DFT results

## 26.1Al₂O₃–39.2SiO₂–30.1MgO–4.6P₂O₅ glass (mol%)
r²SCAN+rVV10 results
remark: a learned potential made the glass; this method failed its lab check; its conductivities tend to be low
κAF at 300 K: 1.12 W m⁻¹ K⁻¹
thermal diffusivity at 300 K: 0.499 mm²/s

## CaZrO3 in R3c
HSE06 results
ion-clamped dielectric constant: 3.90
index of refraction (n): 1.97
birefringence: 0.036
reflectivity below the band gap: 0.107
electronic polarisability: 7.77 Å³ per formula unit
measured: CaZrO3 (orthorhombic perovskite, Pnma): refractive index = 2.06 (at 589 nm, greatest principal value)

## BaCdSiSe₄ in Ama2
HSE06 with spin-orbit coupling where it matters, averaged at 300 K, over all directions results
direction-averaged hole mass from HSE06: 0.97 mₑ

## intermetallic Zr₄Nb₄Al₃Ga in Amm2
r2SCAN results
density: 6.358 g/cm^3
average nearest-neighbor distance: 2.798 Å
unit-cell parameter a: 5.491 Å
b: 5.490 Å
c: 15.37 Å
average distance between Ga and its 9 nearest neighbours: 2.832 Å

## kappa-Al₂O₃
r2SCAN results
phononic thermal conductivity κph parallel to the crystallographic a axis at 600 K from the BTE at the r2SCAN level: 5.85 W m⁻¹ K⁻¹
κph(600 K) parallel to b from the Peierls–Boltzmann equation at the r²SCAN level: 4.56 W m⁻¹ K⁻¹
r2SCAN BTE lattice thermal conductivity along c at 600 K: 4.19 W m⁻¹ K⁻¹
MFP below which phonons contribute 50% of κ_lat at 600 K (r²SCAN, BTE): 11.4 nm
isotopically pure average lattice thermal conductivity at 600 K (r2SCAN, BTE): 4.89 W m⁻¹ K⁻¹
fractional four-phonon contribution to the inverse lifetime of heat-carrying phonons at 600 K from Boltzmann transport theory at the r2SCAN level: 19.0 %

## InAsTe₃ in P2₁/m
HSE06 + spin-orbit coupling results
intrinsic Seebeck coefficient at 300 K: -49 μV K⁻¹
intrinsic Seebeck coefficient at 600 K: -59 μV K⁻¹
intrinsic Seebeck coefficient at 900 K: -90 μV K⁻¹

## DySI in Pmmn, two-dimensional structure, 2-layer slab
rVV10 results
remark: not the ground state; doubtful: the cells may be in different spin or electronic states, so their differences needn't come from the stated change
highest spin moment of any atom: 4.810 μ_B

## cadmium beryllium sulfide CdBeS₂ in I-42d, free carriers (electrons)
HSE06 + spin-orbit coupling results
Seebeck coefficient at 600 K and a carrier concentration of 1e+18 cm⁻³: -422 μV K⁻¹
Seebeck coefficient at 600 K and a carrier concentration of 1e+19 cm⁻³: -230 μV K⁻¹
Seebeck coefficient at 600 K and a carrier concentration of 1e+20 cm⁻³: -83 μV K⁻¹

## KAsO₂ in Pbcm
r2SCAN results
dominant Raman mode frequency: 838 cm⁻¹
area fraction of the most intense Raman line in per cent: 20
Raman efficiency of the strongest peak: 95 ×10⁻⁹ per cm per sr
Raman scattering efficiency integrated over the whole spectrum: 480 ×10⁻⁹ per cm per sr
mean ε∞: 3.00

## rubidium scandium chromium sulfide Rb₃ScCr₂S₆ in C2/m
r²SCAN shifted to the HSE06 gap results
direct absorption onset at α = 1 μm⁻¹: 2.84 eV
calculated offset of the absorption onset above the band gap: 0.26 eV
direct absorption onset at α = 10 μm⁻¹: 2.97 eV
coefficient of direct absorption for 589 nm light: 0.00 per μm
theoretical maximum power conversion efficiency of a 0.5 μm thick solar cell from direct absorption: 6.0 %

## CaNi2SiAs in I4mm
HSE06 results
electronic density of states near the Fermi level (within about 0.2 eV): 0.393 states/eV per atom

## Pb₄SO₇ in R3
HSE06 results
calculated VBM–CBM gap: 0.0 eV

## K4Np3HfS8 in R-3m
r²SCAN+rVV10 results
net spin moment: 0.0 Bohr magnetons per atom

## NaCuSbTe3 in P21/m
r²SCAN+rVV10 results
DOS at EF: 0.40 per eV per atom

## Cs2NaMnF6 in I4/mmm
r²SCAN+U results
Mn–F nearest-neighbor distance: 1.88 Å
Na–F nearest-neighbor distance: 2.31 Å
Cs–F nearest-neighbor distance: 3.06 Å

## In₂TeSe₂ in I4₁md, free holes
r²SCAN + spin-orbit coupling results
highest power factor normalised by the relaxation time at 300 K: 4.1 ×10¹⁰ W/(m K² s)
highest power factor normalised by the relaxation time at 600 K: 8.3 ×10¹⁰ W/(m K² s)
highest power factor normalised by the relaxation time at 900 K: 11 ×10¹⁰ W/(m K² s)

## zinc rhodium selenide ZnRh₂Se₄ in Fd-3m
r2SCAN results
energy above hull (E_hull): 5 meV per atom
cohesion energy: 3.81 eV per atom
density: 6.83 g/cm^3

## gadolinium aluminum oxide Gd₃AlO in Pm-3m
r2SCAN results
largest phonon frequency in the Brillouin zone: 396 cm⁻¹
DOS-weighted average phonon frequency ωav: 174 cm⁻¹
Debye temperature from the mean lattice vibrational frequency: 334 K
maximum phonon gap width Δω_max: 158 cm⁻¹
vibrational zero-point energy: 32.4 meV per atom
cv at 298 K: 0.224 J/(g K)

## calcium iron aluminum boride CaFe₂Al₂B in P4/mmm
r2SCAN results
CIE L*: 71
redness (a*): 0.00
b*: 2
CIELAB chroma C*: 2

## BaMo(BO3)2 in P-1
r²SCAN+U shifted to the HSE06 gap results
calculated offset of the absorption onset above the band gap: 1.41 eV
direct absorption onset at α = 10 μm⁻¹: 4.23 eV
coefficient of direct absorption for 589 nm light: 0.35 per μm
theoretical maximum power conversion efficiency of a 0.5 μm thick solar cell from direct absorption: 6.2 %

## berthierite (FeSb₂S₄)
PBEsol results
net spin moment: 0.0 Bohr magnetons per atom

## lanthanum yttrium sulfide La₃YS₆ in R-3
r²SCAN+rVV10 results
formation energy per atom: -2.5 eV per atom

## intermetallic V₄Ru₅In in P4/mmm
r2SCAN results
net spin moment: 0.2 Bohr magnetons per atom

## intermetallic Sc₆RuBi₂ in P-62m
r2SCAN results
magnetic polarization J: 0.037 T
spin polarization P at the Fermi energy: 28 %

## barium iron platinum oxide Ba₄Fe₂PtO₁₀ in Cmce
r²SCAN+U results
shear modulus G: 43.4 GPa
Young modulus: 114 GPa
Poisson's ratio: 0.31
density: 6.77 g/cm^3
bulk modulus under hydrostatic loading: 102 GPa
universal anisotropy factor AU: 0.33

## intermetallic CaCu₂Al₃ in Cmcm
r2SCAN results
C44: 67.2 GPa
C55: 60.7 GPa
C66: 50.9 GPa

## intermetallic La₂CuSn₃ in Fmmm
r2SCAN results
volume: 27 Å^3/atom

## Li₂InGaSeTe₃ in P1, under 6 GPa
TASK results
calculated VBM–CBM gap: 0.8 eV

## intermetallic Gd₃Tl₅ in Cmcm
r2SCAN results
calculated band gap including spin-orbit coupling: 0.00 eV

## YOI/ZrSeS vdW heterojunction
r²SCAN+rVV10 with HSE06 band edges results
remark: this method failed a lab check: barrier for holes
valence band offset Ev(ZrSeS) − Ev(YOI): 0.592 eV

## K3MnBr5 in I4/mcm
r²SCAN+U+rVV10 results
energy above hull (E_hull): 33 meV per atom
density: 3.33 g/cm^3

## Ba₂V₄Te₃O₁₈ in C2/c
AM05 results
volume: 15 Å^3/atom
measured: volume = 15.09 Å³/atom (293 K, diffraction)